- YAgO (space group Cmce): r2SCAN meta-GGA incompressibility 79 GPa
- Ta4ZnGeC2 (space group P-6m2): r2SCAN meta-GGA incompressibility 201 GPa
- LaHfIn6 (space group P4/mmm, No. 123): r2SCAN meta-GGA incompressibility 66 GPa
- YGe2 (space group Cm, No. 8): r2SCAN meta-GGA incompressibility 73 GPa
- LiSc2Pt2 (space group Immm, No. 71): r2SCAN meta-GGA incompressibility 115 GPa
- Sr2PtSn2 (space group C2/m, No. 12): r2SCAN meta-GGA incompressibility 51 GPa
- Fe5CoGe2 (space group Pn-3m, No. 224): r2SCAN meta-GGA incompressibility 164 GPa
- NaTl2RhF6 (space group Fm-3m, No. 225): r2SCAN meta-GGA incompressibility 52 GPa
- KMg2BiSe (space group P2/m): r2SCAN+rVV10 incompressibility 28 GPa
- CsRbSnS3 (space group C2/m): r2SCAN+rVV10 incompressibility 18 GPa
- ScZrZn2 (space group Fm-3m, No. 225): HSE06 hybrid DFT incompressibility 94 GPa
- ZrTi3C2Se2 (space group P3m1, No. 156): PET-OMAD-S+D3(BJ) (machine-learned potential) incompressibility 174 GPa
- HfPd7 (space group I4/mmm): r2SCAN meta-GGA incompressibility 184 GPa
- ZnReO3 (space group R32, No. 155): r2SCAN meta-GGA incompressibility 205 GPa
- Bi2CoMnO6 (space group R3, No. 146): r2SCAN+U incompressibility 122 GPa
- RuIr3 (space group Pm-3m, No. 221), constrained to the FeIr3 lattice: PET-OMat-S (machine-learned potential) incompressibility 384 GPa; vs measured: unstrained Ir0.75Ru0.25 (alloy, Fm-3m): bulk modulus = 332 GPa (X-ray diffraction in a diamond anvil cell)
- GaAl4As3N2 (space group R3m): GGA-PBEsol incompressibility 90 GPa
- ZrIrSn (space group P-62m, No. 189): r2SCAN meta-GGA incompressibility 172 GPa
- BaCu2Au3 (space group P6/mmm): r2SCAN meta-GGA incompressibility 90 GPa
- silica (space group Cc, No. 9): r2SCAN meta-GGA incompressibility 21 GPa; vs measured: SiO2 (amorphous, silica glass): bulk modulus = 37 GPa
- Y3ZrAl8 (space group P3m1, No. 156): r2SCAN meta-GGA incompressibility 92 GPa
- KTbCdTe3 (space group Cmcm): r2SCAN+rVV10 incompressibility 23 GPa
- Pb2(HF2)(PF6)F2 (space group P-1): r2SCAN+rVV10 incompressibility 44 GPa
- InAlTe2 (space group I4/mcm, No. 140): GGA-PBEsol incompressibility 29 GPa